Simulation summary

Crystal & Symmetry & System & Functional & Result & experiment \\
\hline
KCaAsO4·8H2O & Amm2 & - & r²SCAN+rVV10 & quadrupole coupling size (Ca) 1.62 MHz; highest NQR line (Ca) 0.341 MHz; field gradient Vzz (As) 1.61 ×10²¹ V/m²; field gradient's asymmetry (As) 0.07; quadrupole coupling size (As) 12.1 MHz; highest NQR line (As) 6.04 MHz & - \\
Ru & - & under uniaxial strain of +3% in the [0001] direction, other dimensions fixed & r²SCAN & lowest optical phonon at the zone centre (negative if imaginary) 181.8 cm⁻¹ & - \\
Ga$_{2}$AlTe$_{3}$ & C2/m, monoclinic & - & perturbation theory (r²SCAN) & electronic permittivity, as AMSET was given it 8.0 & - \\
Ba10MgMn6O24F2 & P1 & - & HSE06 & sizes of the largest moments within atomic spheres (Mn) 2.37 μB & - \\
cubic intermetallic MgTiCo₂ & Fm3̄m, No. 225 & - & r²SCAN & log moment slope with log volume 2.68; hydrostatic bulk modulus 115 GPa & - \\
AuPd4In & P3m1 & on the lattice of AuAg4In & r²SCAN & mean distance to the nearest neighbour 2.870 Å; mean distance from the Pd site to its 12 nearest neighbours 2.961 Å & - \\
Ba$_{2}$Pd$_{4}$SbAs$_{3}$ & P$\bar{4}$m2, tetragonal & - & r²SCAN & density 7.91 g/cm³ & - \\
Cu$_{2}$InGaO$_{4}$ & P$\bar{3}$m1, trigonal & at 300 kelvin & r²SCAN & frequency below which heat is carried in 100 nm grains (50%) 97 cm-1; frequency below which heat is carried in 100 nm grains (90%) 218 cm-1 & - \\
CuAlCOCl$_{4}$ & P$\bar{1}$, triclinic & - & HSE06 & calculated band gap 5.5 eV & - \\
CuInTeS & Cc, monoclinic & - & r²SCAN & Frohlich coupling (hole) 0.47; Frohlich coupling (electron) 0.14 & - \\
FeAl & Pm-3m & -2% uniaxial strain along [110] & HSE06 & calculated band gap 0.0 eV & unstrained FeAl (Pm-3m): band gap 0 eV (metallic, no gap) \\
HoPt$_{2}$In & P6$_{3}$/mmc, hexagonal & - & r²SCAN & width of hyperbolic range 0.00 eV; mean interband ε2 from 800 to 2500 nm 37 & - \\
Co2SiO4 & Imma & - & r²SCAN+U & largest atomic moment 2.62 μB; magnetisation 0.00 T; lead of parallel spins over the best other order -11 meV per magnetic atom & Co2SiO4 (Pnma): ordered moment 3.35 μB (single crystal, for Co, Co2 site (4c), neutron diffraction) \\
La$_{2}$NiAgC & P4/mmm, tetragonal & - & r²SCAN & unscreened plasma energy of free electrons 4.15 eV; least unscreened plasma energy over polarisations 3.48 eV; lowest plasmon 9.42 eV; plasmonic quality −ε1/ε2 at 633 nm 0.00; sunlight absorbed by an opaque piece 45 %; daylight through a 10 nm film 31 % & - \\
Hf$_{2}$Co$_{3}$Ir & R$\bar{3}$m, rhombohedral & - & r²SCAN + SOC & orbital moments (spins along c, Co) 0.077 μB; orbital moments (spins along a, Co) 0.100 μB & - \\
WGe$_{3}$O$_{8}$ & Immm, orthorhombic & - & PET-OMAD-S (machine-learned potential) & bulk modulus 198 GPa & - \\